When C6H10Cl6N4Sn in P21/c, no. 14 is calculated with r2SCAN+rVV10 shifted to the HSE06 gap, the onset of direct absorption at 1 per μm is 4.41 eV, the theoretical onset above band gap is 0.53 eV, the onset of direct absorption at 10 per μm is 4.77 eV, the direct absorption at 589 nm is 0.00 per μm and the efficiency of an ideal solar cell 0.5 μm thick by direct absorption is 0.0 %.
We ran r2SCAN meta-GGA on a film of a-B0.8Mg0.2O1.2N0.13 on GaN (remark: a learned potential made the glass) and found that its insulator density is 1.945 g/cm³ and its insulator's optical permittivity is 2.246.
We ran r2SCAN meta-GGA on Ca3GaP3 in Pnma, no. 62 and found that its bulk modulus is 54 GPa.
When the (101) facet of Nb2WO8 in Pmmn, no. 59 is calculated with r2SCAN+rVV10, the surface energy is 0.92 J/m².
We ran r2SCAN meta-GGA on W3CrB4 in Amm2, no. 38 and found that its shear modulus is 207 GPa and its Young's modulus is 512 GPa.
When a 2D slab of In2Sb4Se4Te5 in Cm, no. 8 (number of layers: 2) is calculated with rVV10, the cleavage energy is 0.42 J/m².
We ran r2SCAN meta-GGA on the (20-1) facet of TaGaAs in C2/m, no. 12 and found that its surface energy is 1.21 J/m².
We ran r2SCANh on chalcopyrite CaGeN2 and found that its net magnetic moment is 0.00 μB per atom.
We ran r2SCAN+U on MgCoBO4 in Pnma, no. 62 and found that its field gradient Vzz (Mg) is 1.22 ×10²¹ V/m², its field gradient's asymmetry (Mg) is 0.14, its quadrupole coupling size (Mg) is 5.87 MHz, its highest NQR line (Mg) is 1.75 MHz, its field gradient Vzz (Co) is 5.12 ×10²¹ V/m² and its field gradient's asymmetry (Co) is 0.52.
When Ba3Pt2Bi3 in Cmcm, no. 63 is calculated with r2SCAN+rVV10, the colour CIELAB (L*) is 69, the colour CIELAB (a*) is -5, the colour CIELAB (b*) is -3 and the colour CIELAB (C*) is 6.
We ran r2SCAN meta-GGA on Ti2Ta4Nb in P-1, no. 2 and found that its mean Bader basin volume (Ti) is 12.3 Å³, its mean Bader basin volume (Ta) is 20.4 Å³ and its mean Bader basin volume (Nb) is 18.4 Å³.
When CoNiSb6 in C2/m, no. 12 is calculated with r2SCAN meta-GGA, the quadrupole coupling size (Ni) is 6.87 MHz and the highest NQR line (Ni) is 3.49 MHz.
When BaSr2Ag3 in P4/mmm, no. 123 is calculated with r2SCAN meta-GGA, the reflectance (450 nm) is 53 %, the reflectance (550 nm) is 40 %, the reflectance (633 nm) is 35 % and the reflectance (650 nm) is 35 %.
We ran r2SCAN meta-GGA on Pd3Cd in I4/mmm and found that its nearest neighbours (Pd–Cd) is 2.82 Å and its nearest neighbours (Pd–Pd) is 2.82 Å.
When Mo3CoB3 in Cmcm is calculated with r2SCAN meta-GGA, the resistivity times mean free path along worst axis is 22.1 ×10⁻¹⁶ Ω m².
We ran r2SCAN meta-GGA on K3TcO2(CN)4 in P-1, no. 2 and found that its hole Frohlich coupling is 20.3 and its mean longitudinal polar phonon is 28 meV.
We ran r2SCAN meta-GGA on BaCaFeN2 in C2/m, no. 12 and found that its mean electron effective mass is 2.70 electron masses.
When Zr6Ru5Pt in Immm, no. 71 is calculated with r2SCAN meta-GGA, the volume is 17.5 Å³ per atom.
When RbK2TlBr4 in P2/m (+3.6% biaxial strain in the (001) plane) is calculated with HSE06+BSE, the binding energy of the lowest direct exciton is 0.836 eV, the energy of the lowest bright exciton is 3.836 eV and the refractive index at 589 nm with excitons is 2.004.
When LaIrPt in P-6m2, no. 187 is calculated with BLYP, the formation energy is -1.05 eV per atom.
Measurements on Mn5Ge3 (P63/mcm) find an ordered moment of 2.35 μB (hexagonal Mn5Si3-type (D8_8), powder, for Mn, 50 K, vibrating sample magnetometry) and a saturation magnetisation of 1.24 T. When D88 Mn5Ge3 is calculated with GGA-PBEsol, the largest atomic moment is 2.84 μB, the magnetisation is 1.40 T, the size of the spin polarisation at Fermi level is 29 % and the lead of parallel spins over the best other order is 29 meV per magnetic atom.
We ran r2SCAN+rVV10 on NdBr2F in R3m, no. 160 and found that its electron density of states mass is 1.1 m_e, its effective density of conduction states at 300 K is 2.8e+19 per cm³, its distance to the next conduction band is 1.09 eV, its hole mass is 1.1 m_e, its hole density of states mass is 1.5 m_e and its effective density of valence states at 300 K is 4.8e+19 per cm³.
We ran r2SCAN meta-GGA on Cu2MgSiSeS3 in Cm and found that its powder d is 2.61 pm/V, its largest d with pump and harmonic polarised alike is 5.35 pm/V and its Miller ratio is 0.017 pm/V.
We ran r2SCAN+rVV10 on Cs2Ag2NpSe4 in C2/m, no. 12 and found that its energy above hull is 0.0 meV/atom, its cohesive energy is 3.83 eV/atom, its density is 6.48 g/cm³ and its formation energy with spin-orbit coupling is -1.195 eV/atom.